Calculated properties

Compound; Space group; System; Theory; Remark; Result; observed
UO2(H2AsO4)2·H2O; C2/c; -; r2SCAN and r2SCAN+rVV10; -; "electronic permittivity 3.03; refractive index 1.74; birefringence 0.038; reflectance below the gap 0.073; electronic polarisability 20.1 Å³ per formula unit; highest polar longitudinal frequency 3758 cm-1"; -
O5 S2 Sm2 Ti2; I4/mmm; vacant S site (Va_S); r2SCAN with HSE06 band edges; "further charges may be stable; 4f levels left out"; "transition level above valence band (+2/+1) 1.95 eV; transition level below conduction band (+2/+1) 0.03 eV; transition level below conduction band (+1/0) 0.01 eV"; -
Pb2Cu3B4O11; P2/c; -; r²SCAN; -; "energy above hull 16 meV/atom; cohesive energy 5.47 eV/atom; density 5.81 g/cm³; formation energy with spin-orbit coupling -1.771 eV/atom"; -
Ag1 O8 Os1 P2; C2/m; -; r²SCAN; -; net moment 0.00 μB per atom; -
YRhP; I41md; -; r²SCAN; -; "elastic constant (C11) 186 GPa; elastic constant (C12) 98.5 GPa; elastic constant (C13) 125 GPa; elastic constant (C33) 230 GPa; elastic constant (C44) 45.4 GPa; elastic constant (C66) 55.8 GPa"; -
As1 Au1 K2; Cmcm; -; AK13; -; hole mass (harmonic mean over directions) 3.009 m_e; -
Sc4PdNi2Cu; R-3m; +0.5% biaxial strain in the (10-10) plane; GAM; -; calculated band gap 0.00 eV; -
Pt3 Rh3 W2; Pm; -; r²SCAN; -; "elastic constant (C44) 83.4 GPa; elastic constant (C55) 134 GPa; elastic constant (C66) 74.9 GPa; elastic constant (C15) 1.2 GPa; elastic constant (C25) 0.5 GPa; elastic constant (C35) 1.2 GPa"; -
Fe2 Mn3 Pd4; C2/m; -; HSE; "not the ground state; doubtful: it includes the strain energy of another functional's geometry"; energy of formation -0.32 eV per atom; -
Ca1 O6 Pb2 Pt1; Cmmm; -; MS-B86bl; -; calculated band gap 0.00 eV; -
Ir4 Rh1 (10-11) surface; R-3m; 4.7 Å thick film; r²SCAN; -; "mean distance to the nearest neighbour 2.560 Å; distance between the film's outermost nuclei 4.162 Å; shortest distance between two atoms 2.518 Å"; -
Pr3TlN; Pm-3m; (100) surface; r²SCAN; -; surface energy 0.97 J/m²; -
ordered Cs1.5Rb0.5PdSe2; Cm; -; GGA-PBEsol; -; "longitudinal speed of sound in a polycrystal 2.843 km/s; transverse speed of sound in a polycrystal 1.455 km/s; elastic Debye temperature 155.2 K"; -
orthorhombic ZnAs; -; -; PBE0; -; volume 19.6 Å³ per atom; volume 19.46 Å³/atom (100 K, diffraction)
ordered Ga0.75Al0.25N; Pm; -; r²SCAN; -; "largest Pockels coefficient 0.86 pm/V; largest n3r 10.0 pm/V; largest n3r over the permittivity along the field 1.00 pm/V"; -
Rb3Tl3MgBr8; R-3m; -; r2SCAN+rVV10; -; mean electron mass 0.54 electron masses; -